DFT results

orthorhombic Co$_{2}$YZn$_{3}$ in Cmmm was studied in DFT-LDA, where its density of states within about 0.2 eV of the Fermi energy equals 0.801 states/eV per atom, its spin polarization near the Fermi level equals -30.40 % and its maximum spin magnetic moment on a single atom equals 0.925 μ_B. Within PET-OMat-S (machine-learned potential), orthorhombic OsP$_{4}$ in C222$_{1}$ is found to have a mean atomic volume of 15.9 Å3/atom. Immm K2PtS2(011) on F-43m InP(110) was studied in r2SCAN+rVV10, where its work per unit area to separate the interface into two free surfaces equals 0.34 J m-2, its closest atomic contact across the interface equals 2.89 angstrom and its interfacial dipole energy equals -1.34 eV. Within r2SCAN+rVV10, amorphous 53.6Ta$_{2}$O$_{5}$–20Nb$_{2}$O$_{5}$–18.2ZrO$_{2}$–8.2Ga$_{2}$O$_{3}$ (mol%) (remark: a learned potential made the glass) is found to have a mass density ρ$_{m}$ of 6.37 g cm⁻³. Nb5VRu2 in I4/mmm was studied in r2SCAN meta-GGA (remark: metallic, and in good metals electrons carry most of the heat), where its bulk-to-shear modulus ratio equals 2.67, its longitudinal speed of sound equals 5.97 km s⁻¹, its S-wave velocity V$_{S}$ equals 2.98 km s⁻¹, its average speed of sound equals 3.35 km s⁻¹, its T$_{D}$ equals 394 K and its minimum lattice thermal conductivity equals 1.0 W/m-K. the junction between HgMgS (68.75% Hg) and CdSSe (43.75% Se) on InP(110) was studied in HSE06 + SOC, where its barrier height for electrons going from Hg$_{0.6875}$Mg$_{0.3125}$S to CdS$_{0.5625}$Se$_{0.4375}$ equals 0.467 eV, its barrier height for holes going from Hg$_{0.6875}$Mg$_{0.3125}$S to CdS$_{0.5625}$Se$_{0.4375}$ equals -0.049 eV, its calculated band gap of Hg$_{0.6875}$Mg$_{0.3125}$S equals 1.291 eV and its calculated band gap of CdS$_{0.5625}$Se$_{0.4375}$ equals 1.710 eV. Within r2SCAN meta-GGA, tetragonal AgAs$_{2}$La$_{2}$MnO$_{2}$ in P$\bar{4}$m2 is found to have an absolute value of eQV_zz/h at the manganese nucleus of 7.08 MHz, a max. NQR freq. (Mn) of 2.12 MHz, an electric field gradient V$_{zz}$ at Ag of 1.80 ×10²¹ V/m², an asymmetry parameter of the electric field gradient at Ag of 0.00, an electric field gradient V$_{zz}$ at As of 5.86 ×10²¹ V/m² and an asymmetry parameter of the electric field gradient at As of 0.52. Within r2SCAN+rVV10, monoclinic ordered Hf$_{0.5}$Zr$_{0.5}$Se$_{3}$ in Pm is found to have a dE_g/dP of -139 meV/GPa, a calculated derivative of the band gap with respect to ln V of 4.86 eV, a calculated dE_g^dir/d ln V of 4.39 eV and a bulk modulus of 35.0 GPa. Within r2SCAN meta-GGA, La2OS2 in Pnma is found to have a calculated E$_{gap}$ of 2.54 eV. triclinic C$_{5}$H$_{16}$ClN$_{2}$O$_{4}$PPd in P$\bar{1}$ was studied in r2SCAN+rVV10, where its NN H–Cl separation equals 2.28 angstrom. monoclinic HfNiZr in Cm was studied in r2SCAN meta-GGA, where its plasma energy equals 2.90 eV, its rms Fermi velocity ⟨v_F²⟩^(1/2) equals 2.57 ×10⁵ m/s, its ρλ equals 16.1 ×10⁻¹⁶ Ω m², its ω$_{p}$,min equals 2.38 eV, its maximum plasma energy ħω_p equals 3.39 eV and its best-axis ρλ equals 12.3 ×10⁻¹⁶ Ω m². trigonal Pb$_{2}$Se$_{5}$Sn$_{4}$Te in P3m1 was studied in LAK, where its calculated E$_{g}$^dir equals 0.409 eV. Within r2SCAN+rVV10, monoclinic CdMgTe$_{4}$Zn$_{2}$ in Cm is found to have a calculated lowest direct bandgap of 1.56 eV. Within r2SCAN meta-GGA, tetragonal LiO$_{3}$Ta in P4/mbm is found to have a calculated lowest direct bandgap of 3.27 eV and a bandgap calculated with spin–orbit coupling (SOC) of 2.77 eV. In the lab, LiO3Ta (R3c) shows a smallest direct gap of 4.9 eV (298 K) and a band gap of 4.53 eV (powder, diffuse reflectance). tetragonal Mg$_{3}$PdZn$_{2}$ in P4/mmm was studied in r2SCAN+D3(BJ)+SOC, where its density of states within about 0.2 eV of the Fermi energy equals 0.258 states/eV per atom. Hg3Tl4O2 in C2/m was studied in r2SCAN+rVV10, where its n(O 2p) per atom summed over filled states equals 4.9 and its O 2p-band center vs. E$_{F}$ (occupied states) equals -2.88 eV. tetragonal BiPd$_{5}$Si in P4/mmm was studied in r2SCAN meta-GGA, where its n(Bi 6p) per atom summed over filled states equals 3.1 and its Bi 6p-band center vs. E$_{F}$ (occupied states) equals -4.39 eV. CrFe4Co in P4/mmm was studied in r2SCAN meta-GGA, where its shear modulus μ equals 93.2 GPa, its elastic modulus (E) equals 237 GPa, its Poisson ratio equals 0.27, its crystallographic density D$_{x}$ equals 7.93 g cm⁻³, its bulk modulus equals 173 GPa and its universal anisotropy equals 0.48. Within HSEsol, LaPd2Pt2Ag in Imm2 (on the lattice of SrPd2Pt2Ag) is found to have a calculated E$_{gap}$ of 0.00 eV. monoclinic Cu$_{4}$K$_{2}$Se$_{9}$Y$_{4}$ in C2/m was studied in r2SCAN meta-GGA, where its elastic constant C$_{46}$ equals -0.1 GPa. orthorhombic Al$_{3}$Cu$_{2}$Hf$_{2}$NiY in Amm2 was studied in r2SCAN meta-GGA, where its CIE 1976 lightness equals 77, its CIELAB a* equals 1, its CIE 1976 b* coordinate equals 0.00 and its CIE 1976 a,b chroma equals 1. Within r2SCAN+rVV10, orthorhombic Br$_{4}$CdCs$_{2}$ in Pnma is found to have a mean onsite force constant of the cesium atoms of 22 N/m, a mean onsite force constant of the cadmium atoms of 112 N/m and a mean onsite force constant of the bromine atoms of 49 N/m. Within PBE0, cubic BLi$_{2}$Pt$_{3}$ in P4$_{3}$32 is found to have a mean atomic volume of 13.0 Å3/atom. When BLi2Pt3 (P4332) is measured, the volume is 12.84 Å³/atom (diffraction). In4AtBr3 in Cmmm was studied in HSE06 hybrid DFT, where its calculated lowest direct bandgap equals 1.26 eV, its bandgap calculated with spin–orbit coupling (SOC) equals 1.05 eV and its calculated minimum vertical band gap in the presence of SOC equals 1.05 eV. orthorhombic CuSe in Cmcm was studied in r2SCAN+rVV10, where its mean Bader atomic volume of copper equals 14.6 Å^3 and its mean Bader atomic volume of selenium equals 24.6 Å^3. Within r2SCAN meta-GGA, ScNpMoO6 in P42nm is found to have a magnetization M of 0.44 μB per atom. A La substitutional on Ca in monoclinic CaGa$_{2}$O$_{4}$ in P2$_{1}$/c (4e site (-0.0, 0.21, 0.13)) was studied in HSE06 hybrid DFT, where its (0/+) donor level above the valence band equals 4.83 eV and its (0/+) donor level below the conduction band equals 0.05 eV. tetragonal CdSb$_{2}$ in I4$_{1}$22 (absolute temperature 600 K) was studied in r2SCAN+rVV10, where its frequency at 50% cumulative lattice thermal conductivity equals 24 cm-1 and its frequency at 90% cumulative lattice thermal conductivity equals 68 cm-1. Within r2SCAN meta-GGA, the half-Heusler AuMgSn (331) surface in F$\bar{4}$3m is found to have a surface energy γ of 0.90 J m-2. MgAl2GeN4 in I-42m was studied in r2SCAN's bands fitted to HSE06's (with spin-orbit coupling), where its HSE06 band gap of the underlying bands, including spin–orbit coupling equals 4.69 eV. Within HSE06 hybrid DFT, an interfacial Tl_Ge or Tl_Si defect in the Si$_{0.5}$Ge$_{0.5}$/Si(001) heterostructure (1.69×10¹⁴/cm²) (remark: the alloy is an ordered stand-in) is found to have a substitutional impurity energy in the bulk of the silicon, referenced to the principal interfacial site of 0.29 eV, a ΔE (substituting for Ge in Si$_{0.5}$Ge$_{0.5}$ atomic layer 2, relative to the main interface site) of 0.08 eV, a ΔE (substituting for Si in Si$_{0.5}$Ge$_{0.5}$ atomic layer 2, relative to the main interface site) of 0.00 eV and a relative energy (Si site in bulk-like Si$_{0.5}$Ge$_{0.5}$ vs. main interface site) of -0.06 eV. Within r2SCAN meta-GGA, tetragonal AlFe$_{2}$InRh$_{2}$Ti$_{2}$ in P$\bar{4}$m2 is found to have a mean Fe spin moment together with the spin it induces in its surroundings of 2.03 μ_B.